{"compound": "Sn4Si3C", "space_group": "P3m1", "system": "+0.75% biaxial strain in the (0001) plane", "method": "HSE06", "remark": "without LO-TO splitting", "top optical phonon [cm⁻¹]": 555}
{"compound": "Cs₂PbClBr₅", "space_group": "I4mm", "method": "PET-OMAD-S+D3(BJ) (machine-learned potential)", "remark": "without LO-TO splitting", "top optical phonon [cm⁻¹]": 234}
{"compound": "β-Ag2Te", "space_group": "P21/c", "method": "r2SCAN", "remark": "without LO-TO splitting", "top optical phonon [cm⁻¹]": 139}
{"compound": "BaZrSb₂O₈", "space_group": "P-3m1", "method": "r2SCAN", "remark": "without LO-TO splitting", "top optical phonon [cm⁻¹]": 924}
{"compound": "LiScPdGe", "space_group": "F-43m", "method": "r2SCAN", "remark": "without LO-TO splitting", "top optical phonon [cm⁻¹]": 379}
{"compound": "LiGeTaO5", "space_group": "C2/c", "method": "r2SCAN", "remark": "has imaginary modes; without LO-TO splitting", "top optical phonon [cm⁻¹]": 966}
{"compound": "UBr2Cl2", "space_group": "C2/m", "method": "r2SCAN+rVV10", "remark": "without LO-TO splitting", "top optical phonon [cm⁻¹]": 276}
{"compound": "gadolinium sesquichloride", "space_group": "C2/m", "method": "r2SCAN+rVV10", "remark": "without LO-TO splitting", "top optical phonon [cm⁻¹]": 244}
{"compound": "NiAu₂F₈", "space_group": "C2/m", "method": "r2SCAN+rVV10", "remark": "without LO-TO splitting", "top optical phonon [cm⁻¹]": 605}
{"compound": "zirconium dialuminide", "space_group": "P6₂22", "method": "PBEsol", "remark": "without LO-TO splitting", "top optical phonon [cm⁻¹]": 287}
{"compound": "BeZn₂SSe₂", "space_group": "Imm2", "method": "PBEsol", "remark": "without LO-TO splitting", "top optical phonon [cm⁻¹]": 525}
{"compound": "ordered In₁.₅Al₀.₅S₃", "space_group": "Cm", "system": "at 2 GPa", "method": "r2SCAN+D3(BJ)", "remark": "without LO-TO splitting", "top optical phonon [cm⁻¹]": 550}
{"compound": "alpha-AgCuPO₄", "method": "r2SCAN", "remark": "without LO-TO splitting", "top optical phonon [cm⁻¹]": 1084}
{"compound": "CaMoF5", "space_group": "C2/c", "method": "r2SCAN+U", "remark": "without LO-TO splitting", "top optical phonon [cm⁻¹]": 602}
{"compound": "Rb₂H₂Te", "space_group": "C2/c", "method": "r2SCAN", "remark": "without LO-TO splitting", "top optical phonon [cm⁻¹]": 4286}
{"compound": "copper(II) metasilicate", "space_group": "Pmma", "system": "-3% uniaxial strain along [010]", "method": "rVV10", "remark": "not the ground state; without LO-TO splitting", "top optical phonon [cm⁻¹]": 1022}
{"compound": "KCu₂TaSe₄", "space_group": "Ama2", "method": "r2SCAN+rVV10", "remark": "without LO-TO splitting", "top optical phonon [cm⁻¹]": 293}
{"compound": "MgNb2O6", "space_group": "C2/m", "expt.": "MgNb2O6 (Pbcn): highest zone-centre phonon 906.8 cm⁻¹ (powder, doped, Raman)", "method": "r2SCAN", "remark": "without LO-TO splitting", "top optical phonon [cm⁻¹]": 871}
{"compound": "La₂Co₂GeSi", "space_group": "P4mm", "method": "MACE-MPA-0 (machine-learned potential)", "remark": "without LO-TO splitting", "top optical phonon [cm⁻¹]": 299}
{"compound": "MgSbAlTe₄", "space_group": "I-4", "method": "PET-OMAD-S (machine-learned potential)", "remark": "without LO-TO splitting", "top optical phonon [cm⁻¹]": 307}
{"compound": "diiron trioxide", "space_group": "Ia-3", "expt.": "highest zone-centre phonon 635 cm⁻¹ (powder, Raman)", "method": "r2SCAN+U", "remark": "without LO-TO splitting", "top optical phonon [cm⁻¹]": 663}
{"compound": "CrB-type scandium monosilicide", "system": "-2% uniaxial strain along [010]", "method": "GAM", "remark": "without LO-TO splitting", "top optical phonon [cm⁻¹]": 487}
{"compound": "CaCu₂P₂", "space_group": "P-3m1", "method": "PBEsol", "remark": "without LO-TO splitting", "top optical phonon [cm⁻¹]": 327}
{"compound": "CuTeF₆", "space_group": "Fm-3m", "method": "PBEsol", "remark": "without LO-TO splitting", "top optical phonon [cm⁻¹]": 501}